Simulation summary

orthorhombic Ga2Ir3B (Pmm2) by r²SCAN → size of the B NMR quadrupolar coupling C_Q 0.366 MHz, highest ν_NQR(B) 0.210 MHz
orthorhombic CuNd2CsSe4 (Cmcm) by r2SCAN+rVV10 → size of the Cu NMR quadrupolar coupling C_Q 13.6 MHz, highest ν_NQR(Cu) 7.24 MHz
tetragonal BaGeF4 (P4/mmm) by GGA-PBEsol → hole effective mass (harmonic mean over directions) 2.383 mₑ
YSc2InN4 (Pmm2), -2% biaxial strain in the (010) plane by revTPSS → calculated lowest direct bandgap 0.703 eV
La2O2S (01-11) [P-3m1]/LaCuOSe (101) [P4/nmm] interface by r2SCAN+rVV10 → work per unit area to separate the interface into two free surfaces 0.594 J/m^2, shortest interatomic distance across the interface 2.31 Å, interfacial dipole -0.675 eV
orthorhombic Ga2Pt2Mg (Pmmn) by r²SCAN → shear elastic modulus 38.0 GPa, Young's modulus E 104 GPa, Poisson's ratio 0.37, crystallographic density D_x 11 g/cm^3, bulk modulus 133 GPa, elastic anisotropy index Aᵁ 1.0
RbPmTe2 (R-3m) by r2SCAN+rVV10 shifted to the HSE06 gap → zero-frequency electronic refractive index 2.48, high-frequency dielectric constant 6.13, RI at 589 nm 2.79, optical anisotropy Δn in the long-wavelength limit 0.166, optical birefringence at 589 nm 0.308, photon energy at which the direct absorption coefficient reaches 1 μm⁻¹ 2.73 eV
rhombohedral V3RbFr2F12 (R-3) by r2SCAN+U → V spin moment magnitude (with SOC) 1.51 μB, total spin moment (SOC included) 6.00 μB per formula unit
YbSe4Cl6 (P-1) by r2SCAN+rVV10 → n(Yb 5d) per atom summed over filled states 1.7, n(Yb 4f) per atom summed over filled states 13.3, DOS-weighted average of E − E_F over occupied Yb 4f states -1.61 eV, n(Se 4p) per atom summed over filled states 3.6, n(Cl 3p) per atom summed over filled states 5.4, DOS-weighted average of E − E_F over occupied Cl 3p states -2.59 eV
rhombohedral Al2MgSe4 (R-3m) by r2SCAN+rVV10 → shear elastic modulus 20 GPa, Young's modulus E 51 GPa
orthorhombic Mg4S2SeTe (Amm2) by PBEsol+D3(BJ) → calculated lowest direct bandgap 1.803 eV
rhombohedral Cu2NiRh (R-3m), (11-20)-oriented surface, 3.9 Å film by HSE → calculated bandgap 0.00 eV
trigonal ordered Mg0.5Hg0.5Se (P3m1), conduction electrons by r2SCAN with spin–orbit coupling (remark: The undoped crystal's own electrons and holes change the coefficient by 10 μV/K or more up to 10¹⁸ per cm³ at 900 K, and the second set's often at heavier doping and lower temperature too. Those values hang on the gap, and on giving electrons and holes the same relaxation time. r2SCAN usually makes a gap too narrow. HSE06 gives these bands a gap of 1.03 eV) → maximum power factor per unit relaxation time (PF/τ) at 300 K 1.2 ×10¹⁰ W/(m K² s), maximum power factor per unit relaxation time (PF/τ) at 600 K 3.2 ×10¹⁰ W/(m K² s), maximum power factor per unit relaxation time (PF/τ) at 900 K 5.9 ×10¹⁰ W/(m K² s)
Ca3Lu4O9 (R32) by r²SCAN → shear elastic modulus 58 GPa, Young's modulus E 153 GPa
monoclinic PdHg2Rb2Br8 (C2/m) by r2SCAN+rVV10 → 1D u_rms(Rb) at 0 K 0.058 Å, 1D u_rms(Hg) at 0 K 0.049 Å, 1D u_rms(Pd) at 0 K 0.043 Å, 1D u_rms(Br) at 0 K 0.056 Å
tetragonal MnZrGe (I4/mmm) by r²SCAN → formation energy -0.67 eV atom⁻¹
tetragonal cadmium thioindate (I-42m) by r²SCAN (remark: without LO-TO splitting) → maximum zone-center phonon frequency (no LO-TO splitting) 326 1/cm; vs measured: CdIn2S4 (spinel, Fd-3m): highest zone-centre phonon 366 cm⁻¹ (300 K, A1g, Raman)
trigonal Rh2SrSe6 (P-31m) by HISS → volume per atom 23.1 A^3/atom
monoclinic BiCa4Te2Br (P2) by PET-OMat-S+D3(BJ) (machine-learned potential) → formation energy -1.55 eV atom⁻¹
orthorhombic Mo2VSi (Ama2) by r²SCAN → K_0 249 GPa
triclinic FeCl6 (P-1) by r2SCAN+U+rVV10 → NN Cl–Cl separation 2.08 Å, shortest Fe–Cl bond length 2.33 Å
YAl7N8 (Cm) by r²SCAN → Fröhlich binding energy for holes 311 meV, Fröhlich binding energy for electrons 71 meV
monoclinic InAu4 (C2/m) by r²SCAN → stiffness matrix element C44 27.9 GPa, stiffness matrix element C55 16.2 GPa, stiffness matrix element C66 27.3 GPa, stiffness matrix element C15 -4.0 GPa, stiffness matrix element C25 -0.7 GPa, stiffness matrix element C35 2.4 GPa
CaCuF4 (I4/mcm) by r2SCAN shifted to the HSE06 gap → ordinary refractive index at 589 nm 1.48, n_c(589 nm) 1.51
rhombohedral AgMo (R-3m) by LDA (remark: doubtful: it includes the strain energy of another functional's geometry) → relative energy E_rel (reference: Pmma structure) 16.93 meV/atom
tetragonal InY2La (I-4m2) by r²SCAN → saturation magnetization 0.16 T, electron spin polarisation at ε_F 22 %
orthorhombic Zn3Co2La (Pmma) by r²SCAN → volume per atom 16.6 A^3/atom
antifluorite dilithium sulfide by HSE → calculated E_g^dir 5.35 eV
cubic WCu3Se4 (P-43m) by r²SCAN → magnetic moment per atom 0.12 μB per atom
orthorhombic CoTiZr (Imma) by r²SCAN → V_zz at the Zr nucleus 5.66 ×10²¹ V/m², EFG asymmetry parameter η at the Zr site 0.86, size of the Zr NMR quadrupolar coupling C_Q 24.1 MHz, highest ν_NQR(Zr) 6.52 MHz, V_zz at the Ti nucleus 3.55 ×10²¹ V/m², EFG asymmetry parameter η at the Ti site 0.12
BaSiN2 (Cmce) by HSE → calculated E_g^dir 4.28 eV; vs measured: band gap 4.1 eV (powder, diffuse reflectance)
tetragonal Ca2Sr2P2O (I4/mmm) by r²SCAN → convex hull distance ΔE_hull 0.0 meV/atom, cohesive energy E_c 4.41 eV atom⁻¹, crystallographic density D_x 3.37 g/cm^3